DFT results

YCuSi (P63/mmc) by isotropic Eliashberg theory in PBEsol => isotropic Eliashberg Tc 0.0 K
Sc2PI2 (P-3m1) by DFT (PBEsol) => line resistivity at 8 nm linewidth and 300 K (square cross-section) 34.0 μΩ-cm
CdAl2Se4 (Fd-3m) by an optimally tuned hybrid (PBE-based, with a spin-orbit correction) => theoretical direct–fundamental bandgap difference (optimally tuned hybrid functional) 0.00 eV
La3Au3Bi4 (I-43d) by DFT (r2SCAN) => density 10.90 g/cc, energy above the convex hull of competing phases -78 meV per atom, crystal binding energy relative to isolated atoms 4.06 eV per atom
Sn2SeCl2 (P-3m1) by r2SCAN+rVV10 => electron effective mass averaged in the layer plane 0.25 m_e
lithium cobalt phosphate (LiCoPO4) (Pnma) by r2SCAN+U => net spin moment 0.0 μB/atom [measured: saturation moment per atom 0.5143 μB (olivine, orthorhombic, along b, pulsed-field magnetization)]
FeO2 (Pa-3) by r2SCAN+U => density 5.02 g/cc, energy above the convex hull of competing phases 328 meV per atom
VWGe4 (P4/mmm) by MACE-MPA-0 (machine-learned potential) => lowest optical phonon frequency at Γ (imaginary shown as negative) 104.8 1/cm
ZrTi2Ni9 (R-3m) by DFT (r2SCAN) => atomic volume 12 A^3/atom
RaS2O7 (C2/c) by r2SCAN+rVV10 => atomic volume 16 A^3/atom
Rb3NiO3 (C2/m) by DFT (r2SCAN) => density 4.39 g/cc, energy above the convex hull of competing phases -18 meV per atom, crystal binding energy relative to isolated atoms 3.50 eV per atom
CdAs2 (I4122), neutral Cd-on-As antisite, 24-atom cell, As-rich by PBEsol+D3 (remark: doubtful: it includes the strain energy of another functional's geometry) => formation energy E_f 1.6 eV
U2Au2Bi (I4/mmm) by DFT (PBE) => atomic volume 25 A^3/atom
zinc thiogallate (ZnGa2S4) (I-42m), (101) surface, slab thickness = 13.9 Å by DFT (PBEsol) => avg. NN distance rNN 2.246 angstrom, film thickness (nucleus to nucleus) 13.06 angstrom, shortest interatomic distance 2.144 angstrom
AlZrC2 (R-3m) by SevenNet-0 (machine-learned potential) => lowest optical phonon frequency at Γ (imaginary shown as negative) 207.1 1/cm
Pt (Fm-3m) by DFT (LDA) => atomic volume 15 A^3/atom [measured: volume 15.08 Å³/atom (diffraction)]
Ca3CTe (Pm-3m) by r2SCAN+rVV10 => density 3.47 g/cc, energy above the convex hull of competing phases 158 meV per atom, crystal binding energy relative to isolated atoms 4.08 eV per atom, D(EF) 0.11 per eV per atom
YAuSn (P63mc) by DFT (r2SCAN) => formation energy -0.9 eV per atom
LaAg2Si2 (I4/mmm) by DFT (r2SCAN) => frequency of the highest optical mode at q = 0 neglecting LO–TO splitting 422 1/cm, min. optical phonon freq. 94 1/cm, in-phase vibration frequency of La and its periodic replicas 101 1/cm
elpasolite Cs2LiYCl6 (Fm-3m) by r2SCAN+rVV10 => cesium p-band centre (occupied states only) -5.73 eV
Cd8Se3Te5 (Pm), -3.6% uniaxial strain along [010], other dimensions held by DFT (r2SCAN) => E(ε) − E(0) 10.15 meV per atom, applied uniaxial stress (σ > 0 for tension) -2.591 GPa
In3GaAl2N6 (P1), P incorporated on the N sublattice (site 2 of 6), site fraction 1/12 by HSEsol => theoretical width of the largest electronic gap close to EF 1.005 eV, theoretical HOMO-LUMO gap 1.005 eV
antimony tribromide (SbBr3) (C2/m), sheet, number of layers: 2 by PET-OMat-S+D3(BJ) (machine-learned potential) => cleavage energy 0.2 J m-2
K4Li3As7Te7O42 (P3) by DFT (r2SCAN) => formation energy -1.4 eV per atom
Na3LuI6 (C2) by r2SCAN+rVV10 => density 4.54 g/cc, energy above the convex hull of competing phases 27 meV per atom, crystal binding energy relative to isolated atoms 3.14 eV per atom
Ba3Ge5 (Cmcm) by DFT (r2SCAN) => solar absorptance of a flat surface 59 %, −ε1/ε2 at 555 nm 0.00, power reflection coefficient at 555 nm 41 %, visible light transmission (VLT) at 10 nm film thickness 34 %, reflectivity difference ΔR between polarisations at λ = 555 nm 7 points, middle principal plasma frequency normalised by the highest 0.91
antiperovskite Cr3GaN (Pm-3m), +3% uniaxial strain along [111], other dimensions held by TPSS => theoretical VBM–CBM gap 0.0 eV
In2AlSb3 (Imm2) by revTPSS => hole conductivity effective mass (directional harmonic mean) 0.082 m_e
Sr3LaBi2 (Immm) by DFT (r2SCAN) => density 5.912 g/cc, avg. NN distance rNN 3.443 angstrom, unit-cell parameter a 4.981 angstrom, unit cell dimension b 5.129 angstrom, unit-cell parameter c 18.02 angstrom, average bond length from Sr to its 5 closest atoms 3.583 angstrom
LuRu2Si2 (I4/mmm) by r2SCAN+rVV10 => theoretical VBM–CBM gap 0.0 eV
In2AlN3 (P3m1), on the lattice of Ga2AlN3 by AM05 => electron band mass 0.16 m_e
Sr7NiGe (P-6m2) by DFT (r2SCAN) => atomic volume 45 A^3/atom